CaPt₄Sn₁₂ (Im-3)
functional: DFT-r2SCAN
median-to-maximum ratio of the plasma frequencies along the three principal axes: 1
planar-surface αs: 35 %
luminous transmittance in daylight (10 nm film): 19 %
localised surface plasmon Q factor (−ε1/ε2) for 633 nm light: 0.00
optical reflectivity at a wavelength of 633 nm: 49 %
polarised reflectance contrast ΔR at 633 nm: 0 points

Ti (R-3m), (0001) surface
functional: r²SCAN+D4
workfunction: 4.5 eV
experimental value: Ti (P63/mmc): work function = 4.45 eV ((0001) face)

ThWO₄(TeO₃) (P2₁/c)
functional: DFT-r2SCAN
F_vib(50 K): 66 meV atom⁻¹
F_vib(100 K): 64 meV atom⁻¹
F_vib(200 K): 53 meV atom⁻¹
F_vib(298 K): 34 meV atom⁻¹
F_vib(600 K): -60 meV atom⁻¹
F_vib(1000 K): -240 meV atom⁻¹

YAg₃S₃ (R-3)
functional: DFT-r2SCAN
S NQCC (absolute value): 10.1 MHz
highest-frequency S NQR line: 5.12 MHz

Ca3MgMnO6 (R-3c)
functional: DFT-HSE06
calculated lowest direct bandgap: 4.49 eV

MnAu₈In₂ (Immm)
functional: DFT-r2SCAN
In 5p PDOS per atom integrated over occupied states: 2.3
band center ε_5p − EF of occupied In states: -3.93 eV

Ag₆Te₂Se (C2/m), electron carriers
functional: r²SCAN+SOC
remark: The undoped crystal's own electrons and holes change the coefficient by 10 μV/K or more up to 10¹⁸ per cm³ at 300 K, up to 10¹⁹ at 600 K and up to 10¹⁹ at 900 K, and the second set's often at heavier doping and lower temperature too. Those values hang on the gap, and on giving electrons and holes the same relaxation time. r2SCAN usually makes a gap too narrow. HSE06 gives these bands a gap of 0.07 eV
thermoelectric power at 900 K and a carrier density of 1e+18 cm⁻³: -52 μV/K
thermoelectric power at 900 K and a carrier density of 1e+19 cm⁻³: -78 μV/K
thermoelectric power at 900 K and a carrier density of 1e+20 cm⁻³: -129 μV/K

Ba(OH)Br·2H₂O (P4/nmm)
functional: DFT-HSE06
high-frequency dielectric constant: 2.83
optical index n: 1.68
optical anisotropy Δn: 0.052
below-bandgap Fresnel reflectance: 0.065
electronic polarizability αe: 10.8 Å³ per formula unit

C12H8CuN4O2 (P21)
functional: r²SCAN+rVV10
average QTAIM charge of Cu: 1.18 e
average QTAIM charge of C: 0.21 e
average QTAIM charge of O: -1.22 e
average QTAIM charge of N: -0.48 e
average QTAIM charge of H: 0.08 e

CaIn (Cmmm)
functional: DFT-r2SCAN
imaginary dielectric function ε2 (interband only) at 0.5 eV: 30
imaginary dielectric function ε2 (interband only) at 0.75 eV: 22
imaginary dielectric function ε2 (interband only) at 1 eV: 40
imaginary dielectric function ε2 (interband only) at 1.25 eV: 23
imaginary dielectric function ε2 (interband only) at 1.5 eV: 18
imaginary dielectric function ε2 (interband only) at 2 eV: 13

YScN₂ (R-3m)
functional: r²SCAN+SOC
remark: The undoped crystal's own electrons and holes change the coefficient by 10 μV/K or more up to 10¹⁹ per cm³ at 600 K and up to 10¹⁹ at 900 K, and the second set's often at heavier doping and lower temperature too. Those values, of which some even have their sign reversed, hang on the gap, and on giving electrons and holes the same relaxation time. r2SCAN usually makes a gap too narrow. HSE06 gives these bands a gap of 0.94 eV
undoped electrical conductivity over relaxation time along the a axis at room temperature: 0.00099 ×10¹⁸ per Ω m s
undoped electrical conductivity over relaxation time along the a axis at 600 K: 0.16 ×10¹⁸ per Ω m s
undoped electrical conductivity over relaxation time along the a axis at 900 K: 1.1 ×10¹⁸ per Ω m s
intrinsic c-axis conductivity per unit relaxation time (σc/τ) at room temperature: 0.0011 ×10¹⁸ per Ω m s
intrinsic c-axis conductivity per unit relaxation time (σc/τ) at T = 600 K: 0.16 ×10¹⁸ per Ω m s
intrinsic c-axis conductivity per unit relaxation time (σc/τ) at T = 900 K: 1.1 ×10¹⁸ per Ω m s

SrAl₄O₇ (C2/c), -1% (001) biaxial strain
functional: DFT-HSE06
calculated lowest direct band-gap energy E_dir: 5.658 eV
experimental value: SrAl4O7 (C2/c): optical gap = 5.11 eV (powder, doped with 15% Dy3+, combustion synthesis, UV absorption)

U₃Au₃Sn₄ (I-43d)
functional: DFT-r2SCAN
volume per atom: 25 A^3/atom

C₄H₆ClNO₆S₂ (P2₁2₁2₁)
functional: r²SCAN+rVV10
C 2p PDOS per atom integrated over occupied states: 2.7
centroid of the occupied C 2p PDOS (E_VBM = 0): -4.70 eV
H 1s PDOS per atom integrated over occupied states: 0.6
centroid of the occupied H 1s PDOS (E_VBM = 0): -4.70 eV
O 2p PDOS per atom integrated over occupied states: 4.7
centroid of the occupied O 2p PDOS (E_VBM = 0): -2.92 eV

Fm-3m Cu(111) on P63/m Sr3GaN3(0001)
functional: r²SCAN+rVV10
shortest interatomic distance across the interface: 2.10 Å
interface dipole: 2.49 eV

RbBaCl₃ (R3c)
functional: r²SCAN+rVV10
Ba–Cl nearest-neighbor distance: 3.03 Å
Rb–Cl nearest-neighbor distance: 3.24 Å

Zn₂(PO₄)F (C2/c)
functional: DFT-r2SCAN
band gap pressure coefficient: 35.3 meV/GPa
calculated volume deformation potential of the band gap aV: -4.65 eV
calculated volume deformation potential of the minimum direct band gap: -5.15 eV
bulk modulus −V(∂P/∂V): 132 GPa

YAlGe (P-62m)
functional: OFR2
volume per atom: 20 A^3/atom
experimental value: YAlGe (Cmcm): volume = 20.31 Å³/atom (diffraction)

Ca2Rh2Zn (Immm)
functional: DFT-r2SCAN
imaginary dielectric function ε2 (interband only) at 0.5 eV: 36
imaginary dielectric function ε2 (interband only) at 0.75 eV: 27
imaginary dielectric function ε2 (interband only) at 1 eV: 17
imaginary dielectric function ε2 (interband only) at 1.25 eV: 23
imaginary dielectric function ε2 (interband only) at 1.5 eV: 16
imaginary dielectric function ε2 (interband only) at 2 eV: 13

Cu₂In₂Sn (C2/c)
functional: DFT-r2SCAN
imaginary dielectric function ε2 (interband only) at 3 eV: 9.6
imaginary dielectric function ε2 (interband only) at 5 eV: 3.7

Ba₄MgSi₂N₆ (Fddd), point defect Li_Mg, in the growth limit that most favours this defect
functional: r²SCAN with HSE06 band edges
defect formation energy of the -1 charge state for EF at the valence band edge: 1.76 eV

In₂Al₂N₃P (Cm)
functional: DFT-r2SCAN
length of lattice vector a: 12.73 Å
b-axis lattice constant: 3.505 Å
cell parameter along the c axis: 6.040 Å
volumetric mass density: 4.901 g/cm3
mean nearest-neighbor separation: 2.020 Å
β angle of the conventional unit cell: 116.3 degrees

Gd₂Fe₁₇C₃ (R-3m)
functional: DFT-r2SCAN
average QTAIM charge of Gd: 1.62 e
average QTAIM charge of Fe: 0.06 e
average QTAIM charge of C: -1.40 e

C₇H₁₄ClN₁₀O₆Sm (P-1)
functional: r²SCAN+rVV10
C24: 8.2 GPa
C25: -2.0 GPa
C26: -14.0 GPa
C34: 9.7 GPa
C35: 2.7 GPa
C36: -3.2 GPa